{"compound": "Ca2CuO3", "space_group": "Immm", "method": "BLYP", "calculated band gap [eV]": 0.31, "experimental value": "band gap 1.7 eV (electron spectroscopy)"}
{"compound": "amorphous 64HfO2·36SrO", "method": "r²SCAN+rVV10", "remark": "a learned potential made the glass", "Cahill-Pohl minimum thermal conductivity at 300 K [W/(m K)]": 0.77, "Cahill-Pohl minimum thermal conductivity at high temperature [W/(m K)]": 0.83, "longitudinal speed of sound [km/s]": 4.36, "transverse speed of sound [km/s]": 2.27}
{"compound": "CaPtBi", "space_group": "F-43m", "method": "r²SCAN+rVV10", "absorption of a small sphere in water (400 to 700 nm) [μm²/μm³]": 14, "absorption of a small sphere in water (700 to 1350 nm) [μm²/μm³]": 13}
{"compound": "C8H2N10O9", "space_group": "Fdd2", "method": "r²SCAN+rVV10 shifted to the HSE06 gap", "refractive index at 589 nm (along a)": 2.10, "refractive index at 589 nm (along b)": 1.63, "refractive index at 589 nm (along c)": 1.89}